Simulation summary

orthorhombic Mo2Ca3O7 [Cmc2_1]
functional: r²SCANh
ΔE_f: -2.71 eV atom⁻¹

orthorhombic ordered CdSe0.25S0.75 [Pmn2_1]
functional: HSE06
ΔE_f: -0.77 eV atom⁻¹

tetragonal WTi2Mg [P4/mmm]
functional: r2SCAN
ΔE_f: 0.06 eV atom⁻¹

orthorhombic Mo11Ti [Cmmm]
functional: r2SCAN
ΔE_f: -0.06 eV atom⁻¹

hexagonal VAcGe3 [P6_3/mmc]
functional: r2SCAN
ΔE_f: -0.58 eV atom⁻¹

monoclinic PaBa2Na3Te6 [C2/m]
functional: r²SCAN+rVV10
ΔE_f: -1.43 eV atom⁻¹

tetragonal Ni5SiP [P4/mmm]
functional: r²SCAN+rVV10
ΔE_f: -0.51 eV atom⁻¹

CaIn2Sn [P4/mmm]
functional: r2SCAN
ΔE_f: -0.41 eV atom⁻¹

TiNiPt2 [I4/mmm]
functional: r2SCAN
ΔE_f: -0.80 eV atom⁻¹

tetragonal AgTi2 [I4/mmm]
functional: RPA@PBEsol
remark: doubtful: it includes the strain energy of another functional's geometry
ΔE_f: -0.08 eV atom⁻¹
observed: formation enthalpy = -6.901 kJ/mol, or -0.02384 eV/atom (powder, direct synthesis calorimetry)

CsLi2Sb [Pmmn]
functional: r²SCAN+rVV10
ΔE_f: -0.70 eV atom⁻¹

Ru3Co5 [Cmmm]
functional: mBEEF
remark: doubtful: it includes the strain energy of another functional's geometry
ΔE_f: 0.15 eV atom⁻¹

monoclinic ScYLa2S6 [P2_1/c]
functional: r2SCAN
ΔE_f: -2.42 eV atom⁻¹

orthorhombic InZnCuTi [Pmmm]
functional: r2SCAN
ΔE_f: -0.13 eV atom⁻¹

La2Pt4Zn3Sn [P-4m2]
functional: r2SCAN
ΔE_f: -0.89 eV atom⁻¹

tetragonal MoGeBi [P4/nmm]
functional: r²SCAN+rVV10
ΔE_f: 0.19 eV atom⁻¹

TiNbP [Pnma]
functional: r2SCAN
ΔE_f: -1.06 eV atom⁻¹

Ca2SbI [R-3m]
functional: SCAN+rVV10
ΔE_f: -1.49 eV atom⁻¹

trigonal Al2Nb3TiC2 [P3m1]
functional: r2SCAN
ΔE_f: -0.66 eV atom⁻¹

orthorhombic IrFeMg2P2 [Ibam]
functional: r2SCAN
ΔE_f: -0.51 eV atom⁻¹

hexagonal Ni6MgSi6 [P6/mmm]
functional: r2SCAN
ΔE_f: -0.40 eV atom⁻¹

orthorhombic PtIrW2 [Cmmm]
functional: LDA
ΔE_f: -0.27 eV atom⁻¹

tetragonal PtRhBa2N [P4/mmm]
functional: r²SCAN+rVV10
ΔE_f: -0.65 eV atom⁻¹

hexagonal lanthanum fluoride [P6_3cm]
functional: r2SCAN
ΔE_f: -4.51 eV atom⁻¹
observed: LaF3 (P-3c1): formation enthalpy = -1732 kJ/mol